1. C₄Br₄S₃ in P-1, at 2 gigapascals: HSE06+D3 average volume per atom 21.0 Å³ per atom
2. defect stannite ZnGa₂Se₄: r²SCAN+rVV10 average volume per atom 23.6 Å³ per atom
3. tetragonal LaC2 in I4/mmm: PBE average volume per atom 17.1 Å³ per atom; vs experiment: volume = 16.95 Å³/atom (diffraction)
4. Fe2O3 in Ia-3: PBEsol (remark: doubtful) average volume per atom 9.8 Å³ per atom; vs experiment: Fe2O3 (R-3c): volume = 10.04 Å³/atom (diffraction)
5. Zr₂I₅F in Amm2: rVV10 average volume per atom 36.9 Å³ per atom
6. Zr₂MoO₄(PO₄)₂ in Pbcn: r2SCAN average volume per atom 15.8 Å³ per atom
7. Nb₃W₂SiB₂ in Fmm2: r2SCAN average volume per atom 13.5 Å³ per atom
8. Ni0.75Cu2.25Pt in Pm-3m, random alloy: r2SCAN average volume per atom 12.4 Å³ per atom
9. MgGa2SnAs4 in I-42m: r²SCAN+D3(BJ) average volume per atom 24.7 Å³ per atom
10. Sn₂OF₅ in C2/m: r2SCAN average volume per atom 14.3 Å³ per atom; vs experiment: volume = 14.19 Å³/atom (293 K, diffraction)
11. NbAu2Co in P4/mmm: LDA (remark: doubtful) average volume per atom 15.2 Å³ per atom
12. MgPd3B in C2: r2SCAN average volume per atom 13.9 Å³ per atom
13. Y11Co4Al9 in Cmmm: r2SCAN average volume per atom 21.7 Å³ per atom
14. ZnScAlSe2Te2 in C2: PBEsol average volume per atom 28.5 Å³ per atom
15. CrAsS₄ in C2/m, initial structure: C2: rVV10 average volume per atom 21.3 Å³ per atom
16. MgBeGe₂As₄ in I-4: optPBE-vdW average volume per atom 23.2 Å³ per atom